Simulation summary

Within r2SCAN+rVV10, TlPb₂InCl₈ (P2/m, No. 10) is found to have an EFG tensor eigenvalue Vzz for Tl of 8.42 ×10²¹ V/m², a thallium electric field gradient (EFG) asymmetry parameter of 0.13, an EFG tensor eigenvalue Vzz for Pb of -10.8 ×10²¹ V/m², a lead electric field gradient (EFG) asymmetry parameter of 0.85, an EFG tensor eigenvalue Vzz for In of 2.32 ×10²¹ V/m² and an indium electric field gradient (EFG) asymmetry parameter of 0.08. Within DFT (r2SCAN), CeIrAl₄Si₂ (P4/mmm, No. 123) is found to have an EFG tensor eigenvalue Vzz for Al of 3.51 ×10²¹ V/m², an aluminum electric field gradient (EFG) asymmetry parameter of 0.85, an absolute value of the nuclear quadrupole coupling constant of aluminum of 12.5 MHz and a max. NQR freq. (Al) of 3.38 MHz. Within r2SCAN+rVV10, BaIrAs (P2₁3, No. 198) is found to have an EFG tensor eigenvalue Vzz for Ba of -4.72 ×10²¹ V/m², a barium electric field gradient (EFG) asymmetry parameter of 0.00, an absolute value of the nuclear quadrupole coupling constant of barium of 26.9 MHz, a max. NQR freq. (Ba) of 13.5 MHz, an EFG tensor eigenvalue Vzz for As of 7.07 ×10²¹ V/m² and an arsenic electric field gradient (EFG) asymmetry parameter of 0.00. Within DFT (r2SCAN), Cu2AsSeS2 (Cmc21) is found to have an EFG tensor eigenvalue Vzz for Cu of 3.22 ×10²¹ V/m², a copper electric field gradient (EFG) asymmetry parameter of 0.53, an absolute value of the nuclear quadrupole coupling constant of copper of 17.1 MHz, a max. NQR freq. (Cu) of 8.95 MHz, an EFG tensor eigenvalue Vzz for As of -13.3 ×10²¹ V/m² and an arsenic electric field gradient (EFG) asymmetry parameter of 0.29. Mg2Pt8As (P4/mmm) was studied in DFT (r2SCAN), where its EFG tensor eigenvalue Vzz for Mg equals 0.01 ×10²¹ V/m², its EFG tensor eigenvalue Vzz for As equals 3.62 ×10²¹ V/m², its arsenic electric field gradient (EFG) asymmetry parameter equals 0.00, its absolute value of the nuclear quadrupole coupling constant of arsenic equals 27.2 MHz and its max. NQR freq. (As) equals 13.6 MHz. Within DFT (r2SCAN), Hf2CrIn (P4/mmm) is found to have an EFG tensor eigenvalue Vzz for Hf of 6.46 ×10²¹ V/m², a hafnium electric field gradient (EFG) asymmetry parameter of 0.00, an absolute value of the nuclear quadrupole coupling constant of hafnium of 526 MHz, a max. NQR freq. (Hf) of 113 MHz, an EFG tensor eigenvalue Vzz for Cr of 5.41 ×10²¹ V/m² and a chromium electric field gradient (EFG) asymmetry parameter of 0.00. Within r2SCAN+U, TlPb2NpCl8 (P2/m) is found to have an EFG tensor eigenvalue Vzz for Tl of 5.14 ×10²¹ V/m², a thallium electric field gradient (EFG) asymmetry parameter of 0.14, an EFG tensor eigenvalue Vzz for Pb of -9.70 ×10²¹ V/m² and a lead electric field gradient (EFG) asymmetry parameter of 0.85. LaI3 (Cmcm) was studied in r2SCAN+rVV10, where its EFG tensor eigenvalue Vzz for La equals -4.82 ×10²¹ V/m², its lanthanum electric field gradient (EFG) asymmetry parameter equals 0.02, its absolute value of the nuclear quadrupole coupling constant of lanthanum equals 24.0 MHz and its max. NQR freq. (La) equals 5.14 MHz. Within DFT (r2SCAN), Rb2Al2As2O7 (P-3m1) is found to have an EFG tensor eigenvalue Vzz for Rb of 2.00 ×10²¹ V/m², a rubidium electric field gradient (EFG) asymmetry parameter of 0.00, an absolute value of the nuclear quadrupole coupling constant of rubidium of 6.45 MHz, a max. NQR freq. (Rb) of 3.23 MHz, an EFG tensor eigenvalue Vzz for Al of -1.54 ×10²¹ V/m² and an aluminum electric field gradient (EFG) asymmetry parameter of 0.00. Nd2Ni2Cd (P4/mbm) was studied in DFT (r2SCAN), where its EFG tensor eigenvalue Vzz for Ni equals 4.57 ×10²¹ V/m², its nickel electric field gradient (EFG) asymmetry parameter equals 0.05, its absolute value of the nuclear quadrupole coupling constant of nickel equals 17.9 MHz, its max. NQR freq. (Ni) equals 8.95 MHz, its EFG tensor eigenvalue Vzz for Cd equals 5.48 ×10²¹ V/m² and its cadmium electric field gradient (EFG) asymmetry parameter equals 0.00. Within r2SCAN+rVV10, Cs₃Ca₂I₂Cl₅ (I4/mmm, No. 139) is found to have an EFG tensor eigenvalue Vzz for Ca of 0.26 ×10²¹ V/m², a calcium electric field gradient (EFG) asymmetry parameter of 0.00, an absolute value of the nuclear quadrupole coupling constant of calcium of 0.257 MHz, a max. NQR freq. (Ca) of 0.055 MHz, an EFG tensor eigenvalue Vzz for I of 7.08 ×10²¹ V/m² and an iodine electric field gradient (EFG) asymmetry parameter of 0.00. La3CoIn3Ge2 (P-62m) was studied in DFT (r2SCAN), where its EFG tensor eigenvalue Vzz for La equals -3.71 ×10²¹ V/m², its lanthanum electric field gradient (EFG) asymmetry parameter equals 0.73, its absolute value of the nuclear quadrupole coupling constant of lanthanum equals 18.5 MHz, its max. NQR freq. (La) equals 3.73 MHz, its EFG tensor eigenvalue Vzz for Co equals 6.38 ×10²¹ V/m² and its cobalt electric field gradient (EFG) asymmetry parameter equals 0.00. Within r2SCAN+U, Tl2PbCu(NO2)6 (Fmmm) is found to have an EFG tensor eigenvalue Vzz for Tl of -2.35 ×10²¹ V/m², a thallium electric field gradient (EFG) asymmetry parameter of 0.61, an EFG tensor eigenvalue Vzz for Pb of -9.18 ×10²¹ V/m², a lead electric field gradient (EFG) asymmetry parameter of 0.13, an EFG tensor eigenvalue Vzz for Cu of -15.3 ×10²¹ V/m² and a copper electric field gradient (EFG) asymmetry parameter of 0.15. Within DFT (r2SCAN), ScIrSn (P63/mmc) is found to have an EFG tensor eigenvalue Vzz for Sc of 0.30 ×10²¹ V/m², a scandium electric field gradient (EFG) asymmetry parameter of 0.00, an absolute value of the nuclear quadrupole coupling constant of scandium of 1.60 MHz, a max. NQR freq. (Sc) of 0.343 MHz, an EFG tensor eigenvalue Vzz for Sn of 29.0 ×10²¹ V/m² and a tin electric field gradient (EFG) asymmetry parameter of 0.00. BaPt₂Sb₂ (C2/m, No. 12) was studied in DFT (r2SCAN), where its EFG tensor eigenvalue Vzz for Ba equals -2.91 ×10²¹ V/m², its barium electric field gradient (EFG) asymmetry parameter equals 0.71, its absolute value of the nuclear quadrupole coupling constant of barium equals 16.6 MHz and its max. NQR freq. (Ba) equals 8.97 MHz. CoCrV₄O₁₂ (P1, No. 1) was studied in r2SCAN+U, where its EFG tensor eigenvalue Vzz for Co equals -8.49 ×10²¹ V/m², its cobalt electric field gradient (EFG) asymmetry parameter equals 0.79, its absolute value of the nuclear quadrupole coupling constant of cobalt equals 86.2 MHz, its max. NQR freq. (Co) equals 17.2 MHz, its EFG tensor eigenvalue Vzz for Cr equals -3.82 ×10²¹ V/m² and its chromium electric field gradient (EFG) asymmetry parameter equals 0.13. C6H8ClN3O2 (P21/c) was studied in r2SCAN+rVV10, where its EFG tensor eigenvalue Vzz for Cl equals 33.5 ×10²¹ V/m², its chlorine electric field gradient (EFG) asymmetry parameter equals 0.04, its absolute value of the nuclear quadrupole coupling constant of chlorine equals 66.2 MHz and its max. NQR freq. (Cl) equals 33.1 MHz. Rh₂WGa (P4/mmm, No. 123) was studied in DFT (r2SCAN), where its EFG tensor eigenvalue Vzz for Rh equals 2.90 ×10²¹ V/m², its rhodium electric field gradient (EFG) asymmetry parameter equals 0.00, its EFG tensor eigenvalue Vzz for W equals 6.41 ×10²¹ V/m², its tungsten electric field gradient (EFG) asymmetry parameter equals 0.00, its EFG tensor eigenvalue Vzz for Ga equals -2.20 ×10²¹ V/m² and its gallium electric field gradient (EFG) asymmetry parameter equals 0.00. CaAu₆Zn₆ (Immm, No. 71) was studied in DFT (r2SCAN), where its EFG tensor eigenvalue Vzz for Ca equals -0.38 ×10²¹ V/m², its calcium electric field gradient (EFG) asymmetry parameter equals 0.08, its absolute value of the nuclear quadrupole coupling constant of calcium equals 0.375 MHz and its max. NQR freq. (Ca) equals 0.080 MHz. Bi3InS6 (R3m) was studied in r2SCAN+rVV10, where its EFG tensor eigenvalue Vzz for In equals 9.95 ×10²¹ V/m², its indium electric field gradient (EFG) asymmetry parameter equals 0.00, its absolute value of the nuclear quadrupole coupling constant of indium equals 186 MHz and its max. NQR freq. (In) equals 31.0 MHz. Within DFT (r2SCAN), Sc₆GeP₂S₃ (C2/m, No. 12) is found to have an EFG tensor eigenvalue Vzz for Ge of -0.92 ×10²¹ V/m², a germanium electric field gradient (EFG) asymmetry parameter of 0.68, an absolute value of the nuclear quadrupole coupling constant of germanium of 4.34 MHz, a max. NQR freq. (Ge) of 0.696 MHz, an EFG tensor eigenvalue Vzz for P of 0.24 ×10²¹ V/m² and a phosphorus electric field gradient (EFG) asymmetry parameter of 0.46. FePdCu (C2/m, No. 12) was studied in DFT (r2SCAN), where its EFG tensor eigenvalue Vzz for Fe equals -2.90 ×10²¹ V/m², its iron electric field gradient (EFG) asymmetry parameter equals 0.34, its EFG tensor eigenvalue Vzz for Pd equals -2.13 ×10²¹ V/m², its palladium electric field gradient (EFG) asymmetry parameter equals 0.85, its absolute value of the nuclear quadrupole coupling constant of palladium equals 34.0 MHz and its max. NQR freq. (Pd) equals 9.22 MHz. Hf₈Pd₃Cu (P4/mmm, No. 123) was studied in DFT (r2SCAN), where its EFG tensor eigenvalue Vzz for Cu equals -4.95 ×10²¹ V/m², its copper electric field gradient (EFG) asymmetry parameter equals 0.00, its absolute value of the nuclear quadrupole coupling constant of copper equals 26.3 MHz and its max. NQR freq. (Cu) equals 13.2 MHz. Within DFT (r2SCAN), gallium mononitride (P4₂/mnm, No. 136) is found to have an EFG tensor eigenvalue Vzz for Ga of 5.50 ×10²¹ V/m², a gallium electric field gradient (EFG) asymmetry parameter of 0.29, an absolute value of the nuclear quadrupole coupling constant of gallium of 22.7 MHz, a max. NQR freq. (Ga) of 11.5 MHz, an EFG tensor eigenvalue Vzz for N of 0.44 ×10²¹ V/m² and a nitrogen electric field gradient (EFG) asymmetry parameter of 0.80. Experiment gives GaN (P63mc) a quadrupole coupling of 2.8 MHz (for Ga, for ⁶⁹Ga, by nuclear magnetic resonance, on a polycrystal). Within DFT (r2SCAN), Ba₄IrO₆ (R3̄c, No. 167) is found to have an EFG tensor eigenvalue Vzz for O of 10.3 ×10²¹ V/m², an oxygen electric field gradient (EFG) asymmetry parameter of 0.13, an absolute value of the nuclear quadrupole coupling constant of oxygen of 6.40 MHz and a max. NQR freq. (O) of 1.91 MHz. Within DFT (r2SCAN), Ca2RhN2 (I4/mmm) is found to have an EFG tensor eigenvalue Vzz for Ca of 0.97 ×10²¹ V/m², a calcium electric field gradient (EFG) asymmetry parameter of 0.00, an absolute value of the nuclear quadrupole coupling constant of calcium of 0.958 MHz, a max. NQR freq. (Ca) of 0.205 MHz, an EFG tensor eigenvalue Vzz for Rh of -15.7 ×10²¹ V/m² and a rhodium electric field gradient (EFG) asymmetry parameter of 0.00. Within r2SCAN+rVV10, Ba₂CePaS₆ (P2₁/c, No. 14) is found to have an EFG tensor eigenvalue Vzz for Ba of -4.94 ×10²¹ V/m², a barium electric field gradient (EFG) asymmetry parameter of 0.16, an absolute value of the nuclear quadrupole coupling constant of barium of 28.2 MHz and a max. NQR freq. (Ba) of 14.2 MHz. Within DFT (r2SCAN), BaTiTeO₆ (P3̄1c, No. 163) is found to have an EFG tensor eigenvalue Vzz for Ba of -9.70 ×10²¹ V/m², a barium electric field gradient (EFG) asymmetry parameter of 0.00, an absolute value of the nuclear quadrupole coupling constant of barium of 55.4 MHz, a max. NQR freq. (Ba) of 27.7 MHz, an EFG tensor eigenvalue Vzz for Ti of 1.14 ×10²¹ V/m² and a titanium electric field gradient (EFG) asymmetry parameter of 0.00. Within DFT (r2SCAN), CuInTiSe₂S (Cmcm, No. 63) is found to have an EFG tensor eigenvalue Vzz for Se of 4.96 ×10²¹ V/m², a selenium electric field gradient (EFG) asymmetry parameter of 0.25, an EFG tensor eigenvalue Vzz for S of -0.60 ×10²¹ V/m², a sulfur electric field gradient (EFG) asymmetry parameter of 0.20, an absolute value of the nuclear quadrupole coupling constant of sulfur of 1.00 MHz and a max. NQR freq. (S) of 0.504 MHz. Mg2Pd4Ag3 (C2/m) was studied in DFT (r2SCAN), where its EFG tensor eigenvalue Vzz for Mg equals -0.46 ×10²¹ V/m², its magnesium electric field gradient (EFG) asymmetry parameter equals 0.88, its absolute value of the nuclear quadrupole coupling constant of magnesium equals 2.20 MHz and its max. NQR freq. (Mg) equals 0.593 MHz. Within DFT (r2SCAN), K₃BaCu₇S₆ (C2/m, No. 12) is found to have an EFG tensor eigenvalue Vzz for Ba of -1.14 ×10²¹ V/m², a barium electric field gradient (EFG) asymmetry parameter of 0.50, an absolute value of the nuclear quadrupole coupling constant of barium of 6.50 MHz and a max. NQR freq. (Ba) of 3.38 MHz. BaAg₂Sn (R3̄m, No. 166) was studied in DFT (r2SCAN), where its EFG tensor eigenvalue Vzz for Ba equals -5.93 ×10²¹ V/m², its barium electric field gradient (EFG) asymmetry parameter equals 0.00, its absolute value of the nuclear quadrupole coupling constant of barium equals 33.8 MHz, its max. NQR freq. (Ba) equals 16.9 MHz, its EFG tensor eigenvalue Vzz for Ag equals 13.3 ×10²¹ V/m² and its silver electric field gradient (EFG) asymmetry parameter equals 0.00.